DFT results

## TlCuMnS3 in P21/m
DFT (r2SCAN) results
volume: 20.4 Å³ per atom

## tetragonal MnRb2HCl6 in #139
r2SCAN+U+rVV10 results
volume: 24.5 Å³ per atom

## trigonal RhMnAsO6 in #163
r2SCAN+U results
volume: 10.2 Å³ per atom

## cubic AlMo6Ge in #200
r2SCAN+rVV10 results
volume: 15.0 Å³ per atom

## tetragonal Co2LaSrSi2 in #99
DFT (r2SCAN) results
volume: 22.3 Å³ per atom

## tetragonal VTa3Ti4N4 in #107
DFT (PBEsol) results
volume: 12.1 Å³ per atom

## tetragonal CoCuP in #129
r2SCAN+rVV10 results
volume: 11.7 Å³ per atom

## beta-USi2 in P6/mmm, no spin
DFT (r2SCAN) results
volume: 17.5 Å³ per atom
lab value: USi2 (P6/mmm): volume = 20.08 Å³/atom (diffraction)

## Hf3Co in Cmcm
DFT (r2SCAN) results
volume: 19.1 Å³ per atom

## orthorhombic SnGa2Fe in #56
DFT (r2SCAN) results
volume: 17.1 Å³ per atom

## tetragonal AlGa2Ni3 in #123
DFT (r2SCAN) results
volume: 11.9 Å³ per atom

## mu-Co6Nb7
PET-OMAD-S (machine-learned potential) results
volume: 13.8 Å³ per atom